Ti$_{4}$Cd$_{2}$N (Fd-3m)
functional: r2SCAN
bulk modulus: 140 GPa

TiFePtZn (F-43m)
functional: r2SCAN+SOC
orbital contribution to the Fe magnetic moment with spins oriented along the c axis: 0.066 Bohr magnetons
orbital contribution to the Pt magnetic moment with spins oriented along the c axis: 0.031 Bohr magnetons
orbital moment per Fe atom (M ∥ a): 0.065 Bohr magnetons
orbital moment per Pt atom (M ∥ a): 0.007 Bohr magnetons

CdI2-type CoI$_{2}$
functional: r2SCANh
E$_{f}$: -0.47 eV per atom
experiment: formation enthalpy = -88.7 kJ/mol (298 K)

YPd$_{3}$Au$_{2}$ (Cmmm)
functional: r2SCAN
bulk modulus: 143 GPa

C$_{3}$H$_{8}$NO$_{5}$P (P2$_{1}$/c)
functional: r2SCAN+rVV10
m*$_{DOS}$ (electrons): 11 m_e
CB effective density of states at 300 K: 9.8e+20 per cm³
ΔE to next CB: 0.00 eV
hole effective mass: 15 m_e
hole density-of-states effective mass: 11 m_e
N$_{v}$ at 300 K: 9.1e+20 per cm³

MnPd$_{2}$Li (Fm-3m), in the MnPd$_{2}$Ga lattice
functional: PBEsol
mean nearest-neighbor separation: 2.643 angstrom
⟨d⟩ from the Li site to its 8 NNs: 2.643 angstrom

Cu(001)/corundum-type Al$_{2}$O$_{3}$(01−12) stack
functional: r2SCAN+rVV10 with HSE06 band edges
Schottky barrier to the conduction band: 4.06 eV
experiment: Cu on Al2O3 (amorphous): Schottky barrier for electrons = 3.6 eV (ALD film on (100) Si, not crystallized, internal photoemission)

PdGeF$_{6}$ (P-31c), for T = 600 K
functional: r2SCAN
a-axis lattice thermal conductivity: 2.8 W/m·K
b-direction phonon thermal conductivity k$_{ph}$: 2.8 W/m·K
lattice part of the thermal conductivity along c: 3.4 W/m·K

Ho$_{2}$CoGe$_{2}$ (C2/m)
functional: r2SCAN
elastic modulus c$_{11}$: 175 GPa
elastic modulus c$_{12}$: 66.2 GPa
elastic modulus c$_{13}$: 45.4 GPa
elastic modulus c$_{22}$: 193 GPa
elastic modulus c$_{23}$: 58.0 GPa
elastic modulus c$_{33}$: 187 GPa

InBiTe2 (R-3m)
functional: HSE12
theoretical E$_{g}$: 0.00 eV

NbRhSb (F-43m)
functional: r2SCAN
mean atoms-in-molecules (AIM) charge on Nb: 1.24 e
mean atoms-in-molecules (AIM) charge on Rh: -1.10 e
mean atoms-in-molecules (AIM) charge on Sb: -0.14 e

film of KNbO$_{3}$(010) (Amm2) on SrTiO$_{3}$(100) (Pm-3m), fit 3
functional: r2SCAN+rVV10
interface separation energy: 1.07 J m-2
shortest interatomic distance across the interface: 2.01 angstrom
interface dipole: -0.864 eV

Al$_{4}$SiC$_{4}$ (P6$_{3}$mc)
functional: AM05
theoretical E$_{g}$: 0.98 eV
experiment: band gap = 2.4 eV (hexagonal, single crystal, UV-Vis-NIR transmittance)

LiBiAl$_{6}$V$_{8}$O$_{32}$ (R3)
functional: r2SCAN+rVV10
net magnetization: 0.00 μB per atom

Ca3N2 (C2/m)
functional: r2SCAN
average second-order on-site IFC of Ca atoms: 124 N/m
average second-order on-site IFC of N atoms: 109 N/m

Ag2CdSiS4 (Pmn21), +3.6% shear strain between [010] and [100]
functional: r2SCAN
lowest zone-center optical phonon frequency (negative if imaginary): 31.62 cm^-1

CoRh$_{2}$In (Fm-3m)
functional: PBEsol+DMFT
largest screened d-shell local moment in the paramagnetic phase: 1.961 Bohr magnetons
max. instantaneous d moment: 2.063 Bohr magnetons

Nb$_{2}$Te$_{3}$ (C2/m)
functional: r2SCAN+rVV10
plasma energy ħω_p: 1.69 eV
RMS Fermi velocity: 2.60 ×10⁵ m/s
bulk resistivity × electron mean free path: 47.8 ×10⁻¹⁶ Ω m²
plasma frequency along the direction where it is lowest: 1.30 eV
maximum Drude plasma frequency: 2.04 eV
ρλ product along the best axis: 33.4 ×10⁻¹⁶ Ω m²

Ti$_{6}$InGa$_{2}$ (P4$_{2}$/mnm)
functional: r2SCAN
Ga quadrupolar coupling constant C$_{Q}$ (absolute value): 11.3 MHz
highest ν$_{NQR}$(Ga): 5.93 MHz

Mn$_{2}$FeZnC (P4/mmm)
functional: r2SCAN
net magnetization: 0.00 μB per atom

TlAlCl4 (Pnma)
functional: r2SCAN shifted to the HSE06 gap+SOC
n$_{∞}$: 1.78
electronic part of the relative permittivity (ε$_{el}$): 3.18
refractive index at a wavelength of 589 nm: 1.82
Δn(λ → ∞): 0.038
birefringence (λ = 589 nm): 0.042
ν$_{d}$: 33

Na$_{2}$OsBr$_{6}$ (P2$_{1}$/c)
functional: r2SCAN+rVV10
E$_{f}$: -0.91 eV per atom

CaPdCu$_{4}$ (P-6m2)
functional: r2SCAN
Pd quadrupolar coupling constant C$_{Q}$ (absolute value): 110 MHz
highest ν$_{NQR}$(Pd): 32.9 MHz

Pd$_{2}$Pt$_{8}$Al (Immm)
functional: r2SCAN
Pd 4d projected DOS at the Fermi level (states/eV per Pd atom): 0.82
Pt 5d projected DOS at the Fermi level (states/eV per Pt atom): 0.83
Al 3p projected DOS at the Fermi level (states/eV per Al atom): 0.11

K$_{2}$UO$_{4}$ (I4/mmm), holes
functional: r2SCAN+SOC
Seebeck coefficient S at T = 900 K and doping concentration 1e+18 cm⁻³: 776 uV/K
Seebeck coefficient S at T = 900 K and doping concentration 1e+19 cm⁻³: 578 uV/K
Seebeck coefficient S at T = 900 K and doping concentration 1e+20 cm⁻³: 381 uV/K
Seebeck coefficient S at T = 900 K and doping concentration 1e+21 cm⁻³: 191 uV/K

Mg$_{3}$ZnO$_{4}$ (P6$_{3}$/mmc)
functional: r2SCAN+rVV10
E$_{f}$: -2.62 eV per atom

CsHS$_{2}$O$_{7}$ (P-1), free carriers (electrons)
functional: r2SCAN+SOC
maximum power factor per unit relaxation time (PF/τ) at 300 K: 3.2 ×10¹⁰ W/(m K² s)
maximum power factor per unit relaxation time (PF/τ) at 600 K: 8.7 ×10¹⁰ W/(m K² s)
maximum power factor per unit relaxation time (PF/τ) at 900 K: 15 ×10¹⁰ W/(m K² s)

TlLu(SeO$_{4}$)$_{2}$ (P-3m1)
functional: r2SCAN
E$_{f}$: -1.47 eV per atom

BaHfSe$_{3}$ (P-1)
functional: r2SCAN+rVV10
elastic modulus c$_{24}$: 1.2 GPa
elastic modulus c$_{25}$: -1.5 GPa
elastic modulus c$_{26}$: -1.4 GPa
elastic modulus c$_{34}$: 0.1 GPa
elastic modulus c$_{35}$: 1.1 GPa
elastic modulus c$_{36}$: 0.8 GPa

Zn(NH2)F (I4mm)
functional: a symmetry test for piezoelectricity
highest thin-film figure of merit for energy harvesting (e31,f²/ε): 0.0 GPa
d$_{h}$: 0.0 pC/N
largest shear piezoelectric strain constant: 0.0 pC/N
maximum thickness-shear mode (TSM) coupling k²: 0.0 %

Y2MnRu3 (R-3m)
functional: r2SCAN
mass per unit volume: 8.32 g cm⁻³

Na$_{3}$LiNp$_{2}$Se$_{6}$ (C2/m)
functional: r2SCAN+rVV10
cohesive energy E$_{c}$: 4.14 eV per atom
mass per unit volume: 5.68 g cm⁻³
E$_{form}$ (SOC): -1.547 eV per atom